Calculations on NbCo4Cu [No. 216] with DFT-r2SCAN yield a bare plasma frequency ωpl of 3.75 eV, an rms Fermi velocity ⟨v_F²⟩^(1/2) of 2.48 ×10⁵ m/s, a product of resistivity and mean free path of 9.35 ×10⁻¹⁶ Ω m² and a transport spin polarisation of -4 %.
With DFT-r2SCAN, we obtain for ScAg2Bi [No. 123] an average net Bader charge per Sc atom of 1.50 e, an average net Bader charge per Ag atom of -0.37 e and an average net Bader charge per Bi atom of -0.77 e.
Calculations on Ac3AlS6 [No. 36] with r2SCAN+rVV10 yield a V/N of 28.2 A^3/atom.
Calculations on C14 Laves phase NbCo2 with PBEsol+DMFT at 600 K with a fixed double counting yield a share of the density of states projected onto magnetic ions at the poorer gap edge in dynamical mean-field theory (0 if there is no gap or a wide band sets it) of 0.00 %.
Calculations on Rb3La3NpO8 [R-3m] with DFT-r2SCAN yield an E_form of -2.97 eV atom⁻¹.
Calculations on ZrTiCo11 [No. 44] with DFT-r2SCAN yield a magnitude of the Ti quadrupole coupling constant of 15.1 MHz and a highest Ti NQR frequency of 3.14 MHz.
With DFT-r2SCAN, we obtain for ZrFeAs [No. 139] a number of electrons in occupied 4p states per As atom of 3.8 and an occupied As 4p band centre relative to EF of -4.73 eV.
Calculations on L10 FePt [P4/mmm] (+3% shear strain between [110] and [001]) with TM yield a N(E) within ~0.2 eV of EF of 0.612 states/eV per atom, a ⟨vF⟩ of 5.319 10⁵ m/s, a spin polarization near the Fermi level of -39.06 %, a maximum local spin moment of 2.938 μ_B, a strain energy per atom of 4.875 meV/atom and a shear stress τ of 3.841 GPa. Experiment gives FePt (P4/mmm) an ordered moment of 2.8 μB (for Fe, by neutron diffraction, on a bulk sample).
Calculations on substitutional lead on the bismuth site in LaBi3Te6 [No. 11] (site 2e at 0.6 0.25 0.15, in the growth that favours it most) with r2SCAN+rVV10 with HSE06 band edges yield a midgap formation energy of 0.13 eV.
With r2SCAN+rVV10, we obtain for the 237Np Mössbauer effect in Na4PaNp3Se8 [No. 166] a δIS (Np, rel. to NpAl2) of 23 mm/s.
With r2SCAN+rVV10 with HSE06 band edges, we obtain for an interstitial hydrogen atom in Ba2BiInS5 [No. 36] (in the growth that favours it most) a midgap formation energy of 1.24 eV.
With HISS, we obtain for Bi6Cu3S10I [Pnma] (on the r2SCAN structure) a calculated min. direct gap of 1.68 eV.
Calculations on Y4PdGa12 [No. 229] with DFT-r2SCAN yield a 4d-projected local density of states at the Fermi level per eV per yttrium atom of 0.23, a 4d-projected local density of states at the Fermi level per eV per palladium atom of 0.080, a 4s-projected local density of states at the Fermi level per eV per gallium atom of 0.052 and a 4p-projected local density of states at the Fermi level per eV per gallium atom of 0.12.
Calculations on a missing selenium atom in In2GeSe [No. 122] (in the growth that favours it most) with r2SCAN+rVV10 with HSE06 band edges yield a midgap formation energy of 1.52 eV.
Calculations on Sc6Pd4AlIn [No. 139] with r2SCAN+rVV10 yield a N(E) within ~0.4 eV of EF of 0.625 states/eV per atom.
Calculations on substitutional titanium on the hafnium site paired with a missing hafnium atom in hafnium oxide [No. 29] with DFT-HSE06 (remark: the host may rearrange around Ti_Hf–v_Hf(-1); Ti_Hf–v_Hf can rearrange into a lower defect) yield a trap level Et − Ev (−1/−2) of 1.84 eV and a trap depth Ec − Et (−1/−2) of 4.25 eV.
With r2SCAN+rVV10, quasi-harmonic to first order, we obtain for silver aluminum telluride [No. 122] a r2SCAN-calculated average linear thermal expansivity at room temperature of 6.6 ppm/°C, a r2SCAN average linear TEC in the range 300–1000 K of 7.1 ppm/°C, a r2SCAN-calculated mean Grüneisen constant at room temperature of 0.76, an isochoric temperature derivative of pressure at room temperature from r2SCAN of 0.98 MPa/K, a linear thermal expansion coefficient along the a axis at room temperature (r2SCAN) of 10.9 ppm/°C and an axial thermal expansivity along b at room temperature from r²SCAN of 10.9 ppm/°C.
Calculations on KMg2FeAlSi3O12 [No. 1] with DFT-HSE06 yield a magnitude of the largest Fe magnetic moment within atomic spheres of 3.21 μ_B and a magnitude of the largest O magnetic moment within atomic spheres of 0.11 μ_B.
Calculations on Y3Pd3Ag2 [No. 193] with DFT-r2SCAN yield an ε″ (interband, 0.5 eV) of 63, an ε″ (interband, 0.75 eV) of 66, an ε″ (interband, 1 eV) of 49, an ε″ (interband, 1.25 eV) of 28, an ε″ (interband, 1.5 eV) of 19 and an ε″ (interband, 2 eV) of 10.
Calculations on the Y 3d5/2 core level of yttrium thiophosphate [No. 142] with DFT-HSE06 yield an EB referred to the valence-band maximum (VBM) of 155.53 eV.
With DFT-HSE06, we obtain for CaMg30CrO32 [No. 123] a magnitude of the largest Cr magnetic moment within atomic spheres of 3.17 μ_B.
Calculations on a cadmium bromide/In2Se3-tet heterobilayer with r2SCAN+rVV10 with HSE06 band edges yield a CBO (CdBr2 − In2Se3-tet) of 0.470 eV.
Calculations on PtZn4 [Im-3m] with DFT-r2SCAN yield a bare plasma frequency ωpl of 1.22 eV, an rms Fermi velocity ⟨v_F²⟩^(1/2) of 3.01 ×10⁵ m/s and a product of resistivity and mean free path of 106 ×10⁻¹⁶ Ω m².
With DFT-r2SCAN, we obtain for Zn3Al12Ge [No. 123] a DOS at EF of 0.35 per eV per atom.